Calculated properties

compound; space group; system; theory; remark; result; expt.
RbAu2PSe4; I222; -; r²SCAN; -; lowest optical phonon at the zone centre (negative if imaginary) 14.75 cm⁻¹; -
alpha-Zn2V2O7; C2/c; -; HSE; -; "electronic permittivity 3.80; refractive index 1.95; birefringence 0.047; reflectance below the gap 0.104; electronic polarisability 16.7 Å³ per formula unit"; -
AgS4; C2/m; -; r2SCAN+rVV10; -; "colour CIELAB (L*) 55; colour CIELAB (a*) -6; colour CIELAB (b*) 4; colour CIELAB (C*) 7"; -
La2Ru2Zn3; C2/m; -; r²SCAN; -; "states at the Fermi level per eV per atom of its element (La 5d) 0.42; states at the Fermi level per eV per atom of its element (La 4f) 0.095; states at the Fermi level per eV per atom of its element (Ru 4d) 0.86; states at the Fermi level per eV per atom of its element (Zn 3d) 0.015"; -
Cu2(AsO4)Cl; P21/m; temp. 300 K; r²SCAN; -; "median speed (heat carriers along the best direction) 2.4 km/s; median lifetime (heat carriers along the best direction) 8.5 ps"; -
ordered CdBe3S2.5Te1.5; P3m1; -; r²SCAN; -; volume 20.0 Å³/atom; -
Rb2HgTeS; P21/m; -; r2SCAN+rVV10; -; elastic constant (C46) -2.1 GPa; -
Sc2SnO2; I4/mmm; -; r²SCAN; without LO-TO splitting; highest zone-center phonon 625 cm-1; -
ordered Hg0.5Zn0.5Se; P-4m2; temp. 300 K; r2SCAN+rVV10; -; "median free path (heat carriers) 8.8 nm; median speed (heat carriers) 1.7 km/s; median lifetime (heat carriers) 4.3 ps"; -
Fe2TiSn; P4/mmm; -; r2SCAN + spin-orbit coupling; -; orbital moments (spins along c, Sn) 0.003 μB; -
Ga4BAs4Sb(11-20) surface; R3m; 3.9-Å-thick slab; HSE; -; surface ionization energy 5.73 eV; -
Ag2PbSiS4; I222; -; r2SCAN shifted to the HSE06 gap + spin-orbit coupling; -; "refractive index at 589 nm (along a) 3.04; refractive index at 589 nm (along b) 3.00; refractive index at 589 nm (along c) 3.08"; -
4Ha-niobium(IV) selenide; -; Sb dopant on a Se site (site 4 of 4), 1 in every 24 substituted; r2SCAN+D3(BJ); -; "lattice constant a 3.464 Å; lattice constant c 25.13 Å; mean distance from the doped site to its 3 nearest neighbours 2.853 Å; change in volume per atom -0.037 %"; -
RbAgC2; P4/mmm; -; AM05; -; formation energy 0.42 eV/atom; -
TlFe(SeO4)2; R-3; -; r2SCAN+U; -; "electrons per atom (filled shells, Se 4p) 1.4; band centre from the valence band top (filled shells, Se 4p) -5.65 eV; electrons per atom (filled shells, O 2p) 4.9; band centre from the valence band top (filled shells, O 2p) -2.58 eV"; -
SrBiGaTiO6; Pm; -; r²SCAN; -; "density 6.52 g/cm³; energy above competing phases 52 meV/atom; cohesive energy 5.39 eV/atom"; -
LaInTe2; Amm2; -; r2SCAN + spin-orbit coupling; The undoped crystal's own electrons and holes change the coefficient by 10 μV/K or more up to 10¹⁹ per cm³ at 600 K and up to 10²⁰ at 900 K, and the second set's often at heavier doping and lower temperature too. Those values, of which some even have their sign reversed, hang on the gap, and on giving electrons and holes the same relaxation time. r2SCAN usually makes a gap too narrow. HSE06 gives these bands a gap of 0.41 eV; "undoped Seebeck coefficient with scattering by density of states (300 K) -191 μV/K; undoped Seebeck coefficient with scattering by density of states (600 K) -53 μV/K; undoped Seebeck coefficient with scattering by density of states (900 K) 9 μV/K"; -
Rb2Pu3IrO12; C2; -; r²SCAN; -; "sizes of spin moments (with spin-orbit coupling, Ir) 0.44 μB; sizes of spin moments (with spin-orbit coupling, O) 0.13 μB; net spin moment (with spin-orbit coupling) 4.75 μB per formula unit"; -
NaCrU2O8; Cmmm; -; r2SCAN+U; -; "energy above hull 71 meV/atom; density 7.32 g/cm³"; -
YHg2; P6/mmm; -; r²SCAN; -; "interband ε2 (3 eV) 14; interband ε2 (5 eV) 7.1"; -
NaAlTe2; C2/c; -; r²SCAN; -; "density 4.04 g/cm³; cohesive energy 3.14 eV/atom"; -
LiGeS2; P-1; -; r²SCAN; -; "mean Bader charge (Li) 0.91 e; mean Bader charge (Ge) 1.05 e; mean Bader charge (S) -0.98 e"; -
wollastonite-1A (monocalcium silicate); -; In dopant on a Ca site; the study of a defect in HSE06 (with r2SCAN's lattice and size correction); -; "defect's donor level by HSE06, below the conduction-band bottom 2.15 eV; defect's acceptor level by HSE06, above the valence-band top 4.53 eV; defect's deepest level by HSE06, from the nearer band edge 2.15 eV"; -
Sr2InTaO6; Fm-3m; on the lattice of Sr2FeTaO6; HSE; -; computed smallest direct gap 6.302 eV; unstrained Sr2InTaO6 (P21/c): band gap 3.84 eV (powder, diffuse reflectance)